Q: What does r2SCAN+rVV10 give for a phosphorus atom occupying a sulfur lattice site (site 2 of 2) in Mo2STe3 (P3m1, No. 156) (substituted fraction x = 1/6)?
A: The unit cell dimension a is 3.453 angstrom, the cell parameter along the c axis is 27.28 angstrom, the average distance from the dopant site to its 3 nearest neighbors is 2.432 angstrom and the relative change in mean atomic volume is -0.099 %.

Q: What does DFT-HSE06 give for RbCd2BO3BrCl (R3)?
A: The unit cell dimension a is 5.252 angstrom, the cell parameter along the c axis is 30.23 angstrom, the density is 3.342 g/cm3 and the nearest-neighbor distance averaged over all atoms is 2.027 angstrom.

Q: What does DFT-r2SCAN give for Zn substituting for Ga (site 2 of 2) in Ga4Al3Sb7 (R3) (1 in 8)?
A: The unit cell dimension a is 11.47 angstrom, the cell parameter along the c axis is 10.70 angstrom, the average distance from the dopant site to its 4 nearest neighbors is 2.626 angstrom and the relative change in mean atomic volume is -0.319 %.

Task: estimate the HSEsol result for half-Heusler TiPtSn.
Answer: unit cell dimension a 6.122 angstrom
When TiPtSn (F-43m) is measured, a = 6.16 Å (diffraction).